Simulation summary

Compound	Symmetry	Case	lab value	Theory	Remark	Result
In₄SbAs₃	P4̄3m	temperature: 300	-	Boltzmann equation in the hybrid HSE06	-	average lattice thermal conductivity at 300 K from the Boltzmann transport equation (HSE06) 17.09 W/m·K; lattice thermal conductivity along the least conductive direction at 300 K (BTE, HSE06) 17.09 W/m·K; lattice thermal conductivity anisotropy ratio κ_max/κ_min at 300 K (BTE, HSE06) 1.00; average phonon broadening relative to mode frequency at 300 K from the BTE with the HSE06 hybrid functional 1.04 %; κC/(κP + κC) at 300 K (phonon BTE, HSE06) 0.96 %
ZnCu₂GeTeS₃	Cm	temperature: 300	-	Boltzmann equation in the hybrid HSE06	-	average lattice thermal conductivity at 300 K from the Boltzmann transport equation (HSE06) 5.83 W/m·K; lattice thermal conductivity along the least conductive direction at 300 K (BTE, HSE06) 5.32 W/m·K; lattice thermal conductivity anisotropy ratio κ_max/κ_min at 300 K (BTE, HSE06) 1.23; average phonon broadening relative to mode frequency at 300 K from the BTE with the HSE06 hybrid functional 3.06 %; κC/(κP + κC) at 300 K (phonon BTE, HSE06) 1.99 %
CuCmO2	P63/mmc	temperature: 300, grain: 50	-	Boltzmann equation in the hybrid HSE06	without scattering by spins	average lattice thermal conductivity at 300 K from the Boltzmann transport equation (HSE06) 13.76 W/m·K; lattice thermal conductivity along the least conductive direction at 300 K (BTE, HSE06) 12.86 W/m·K; lattice thermal conductivity anisotropy ratio κ_max/κ_min at 300 K (BTE, HSE06) 1.21; isotropically averaged κph for 50 nm grains at 300 K at the HSE06 level 4.6 W/m·K
In₅AgTe₈	P4̄2m	temperature: 300	thermal conductivity = 1.08 W/(m K) (polycrystal, 295 K, laser flash)	Boltzmann equation in the hybrid HSE06	-	average lattice thermal conductivity at 300 K from the Boltzmann transport equation (HSE06) 2.07 W/m·K; lattice thermal conductivity along the least conductive direction at 300 K (BTE, HSE06) 1.28 W/m·K; lattice thermal conductivity anisotropy ratio κ_max/κ_min at 300 K (BTE, HSE06) 1.93; average phonon broadening relative to mode frequency at 300 K from the BTE with the HSE06 hybrid functional 1.54 %; κC/(κP + κC) at 300 K (phonon BTE, HSE06) 3.84 %
hafnium diselenide	P3̄m1	temperature: 300	-	Boltzmann equation in the hybrid HSE06+D3	-	average lattice thermal conductivity at 300 K from the Boltzmann transport equation (HSE06) 9.30 W/m·K; lattice thermal conductivity along the least conductive direction at 300 K (BTE, HSE06) 3.21 W/m·K; lattice thermal conductivity anisotropy ratio κ_max/κ_min at 300 K (BTE, HSE06) 3.85; average phonon broadening relative to mode frequency at 300 K from the BTE with the HSE06 hybrid functional 2.19 %; κC/(κP + κC) at 300 K (phonon BTE, HSE06) 0.75 %
Mg₅SrSb₄	P3̄m1	temperature: 300	-	Boltzmann equation in the hybrid HSE06	-	average lattice thermal conductivity at 300 K from the Boltzmann transport equation (HSE06) 1.26 W/m·K; lattice thermal conductivity along the least conductive direction at 300 K (BTE, HSE06) 1.23 W/m·K; lattice thermal conductivity anisotropy ratio κ_max/κ_min at 300 K (BTE, HSE06) 1.06; average phonon broadening relative to mode frequency at 300 K from the BTE with the HSE06 hybrid functional 4.94 %; κC/(κP + κC) at 300 K (phonon BTE, HSE06) 14.98 %
BiLaBaTe	P4/mmm	temperature: 300	-	Boltzmann equation in the hybrid HSE06	-	average lattice thermal conductivity at 300 K from the Boltzmann transport equation (HSE06) 4.40 W/m·K; lattice thermal conductivity along the least conductive direction at 300 K (BTE, HSE06) 4.22 W/m·K; lattice thermal conductivity anisotropy ratio κ_max/κ_min at 300 K (BTE, HSE06) 1.07; mean fractional phonon linewidth ⟨Γ/ω⟩ at T = 300 K from HSE06 1.8 %; κC/(κP + κC) at 300 K (phonon BTE, HSE06) 2.11 %